1. rhombohedral V₄W (space group R-3m, No. 166): DFT (r2SCAN) vanadium 3d density of states at the Fermi energy per eV per vanadium atom 1.21, tungsten 5d density of states at the Fermi energy per eV per tungsten atom 0.48
2. rhombohedral KBrF₆ (space group R-3m, No. 166), electron transport: r2SCAN + spin-orbit coupling (remark: The electrons are so heavy that they may hop rather than move in bands, which the calculation assumes) maximum power factor divided by relaxation time at 300 K 16 ×10¹⁰ W/(m K² s), maximum power factor divided by relaxation time at 600 K 18 ×10¹⁰ W/(m K² s), maximum power factor divided by relaxation time at 900 K 16 ×10¹⁰ W/(m K² s)
3. rhombohedral GeTe(11-20) with an orthorhombic Sr₃P₄(100) overlayer: r2SCAN+rVV10 shortest interfacial contact distance 2.40 Å
4. 4H-SiC, sheared by +1.2% between the [1-100] and [0001] axes: hybrid DFT (HSE06) computed electronic band gap 3.1 eV; vs experimental value: unstrained SiC (4H, P63mc): band gap 3.26 eV (below 5 K)
5. CrPd5Cu4 (space group P4/mmm): DFT (r2SCAN) volume dependence of the magnetic moment, ∂ln m/∂ln V 0.64, B 165 GPa
6. cubic V₆IrSi (321) (space group Pm-3, No. 200): DFT (r2SCAN) WF 4.0 eV
7. tetragonal Sc₂Ir₅P₂ (space group P4/mmm, No. 123): DFT (r2SCAN) Drude plasma energy 3.4 eV, r.m.s. band velocity at the Fermi level 0.46 ×10⁶ m/s, ħω_ln 19 meV, λ-weighted rms phonon frequency √⟨ω²⟩ 26 meV, λ⟨ω²⟩ 160 meV², λ-weighted median phonon energy 17 meV
8. CaCrF6 (space group R-3): DFT (r2SCAN) average volume per atom 14 Å3/atom; vs experimental value: volume 14.54 Å³/atom (diffraction)
9. tetragonal Ag₅F₄Br (100) (space group I4/m, No. 87), slab thickness = 3.9 Å: hybrid DFT (HSE06) computed lowest direct band-gap energy E_dir 2.835 eV
10. rhombohedral Hf₂BSe (space group R-3m, No. 166): DFT (r2SCAN) average volume per atom 17 Å3/atom
11. trigonal Y₆MnSi₂S₁₄ (space group P3, No. 143): DFT (r2SCAN) number of electrons in occupied 4d states per Y atom 1.7, number of electrons in occupied 3d states per Mn atom 5.3, centroid of the occupied Mn 3d PDOS (E_VBM = 0) -2.65 eV, number of electrons in occupied 3p states per Si atom 2.2, number of electrons in occupied 3p states per S atom 4.7, centroid of the occupied S 3p PDOS (E_VBM = 0) -3.04 eV
12. Li2USnSe4 (space group P2/m): hybrid DFT (HSE06) computed electronic band gap 1.2 eV